Calculated properties

When AgCuAl2 (R3m) is calculated with GGA-PBEsol, the calculated E_gap is 0.00 eV.
We ran DD-RSH-CAM on AgScSr2F8 (I4/mmm) and found that its calculated E_gap is 8.89 eV.
We ran G0W0 from r2SCAN, plus r2SCAN's shift by spin-orbit coupling on ordered GaSn0.5Ge0.5S3 (Fdd2) (based on the r²SCAN-rVV10 crystal structure) and found that its calculated E_gap is 2.56 eV.
When ordered Ga0.8Al0.2Sb0.6As0.4 (Imm2) is calculated with r²SCAN, the calculated E_gap is 0.48 eV.
When CHLiO2 (C2/c) is calculated with HSE06, the calculated E_gap is 6.88 eV.
We ran HSE06 on a random alloy of Gd0.625Y0.375VO3 (Pnma) and found that its calculated E_gap is 2.37 eV.
When Pt3TeSSe4 (P3m1) (biaxially strained by -1% in the (0001) plane) is calculated with HSEsol, the calculated E_gap is 0.00 eV.
When La4Ba3O9 (R-3) is calculated with r2SCAN+rVV10, the calculated E_gap is 3.26 eV.
We ran HSE06 on AuIn2S3Cl (R-3m) and found that its calculated E_gap is 1.04 eV.
We ran HSEsol on MgBi8Ca8K7Cl48 (P1) and found that its calculated E_gap is 1.81 eV.
We ran r²SCAN on ordered Ti0.25Zr0.75Co (Pmmm) and found that its calculated E_gap is 0.00 eV.
When ScKSSe (R3m) is calculated with HSE06, the calculated E_gap is 2.39 eV.
When AuFe2 (I4_1/amd) is calculated with r²SCAN, the calculated E_gap is 0.00 eV.
We ran LDA (VWN) on Zr4N (Pm-3m) and found that its calculated E_gap is 0.00 eV.
We ran WC on PdCoLa2Ge4Si2 (P4mm) (1:1 superlattice) and found that its calculated E_gap is 0.00 eV.
When tetragonal LiBO2 is calculated with HSE06, the calculated E_gap is 9.21 eV. In experiments on LiBO2 (P21/c), the optical gap is 7.56 eV (vacuum-UV transmission cutoff).
When CuNi2Ca (R3m) is calculated with r²SCAN, the calculated E_gap is 0.00 eV.
When ordered Ba0.75Sr1.25CuCoO6 (Cm) is calculated with HSE06, the calculated E_gap is 0.00 eV.
When Pd8Fe2Si (C2/m) is calculated with HSE06, the calculated E_gap is 0.00 eV.
When Ag3CuLaSi2 (Pm) is calculated with r²SCAN, the calculated E_gap is 0.00 eV.
We ran r2SCAN+D3(BJ) on VHfSe4 (P-3m1) (2:2 superlattice) and found that its calculated E_gap is 0.00 eV.
When ordered Ge0.25Si0.75 (P-4m2) is calculated with HSE06, the calculated E_gap is 1.03 eV.
We ran r2SCAN+rVV10 on CdCuRbSe2 (Cmme) and found that its calculated E_gap is 1.94 eV.
We ran HSE06 on PaNaOSe2 (Cmcm) and found that its calculated E_gap is 1.72 eV.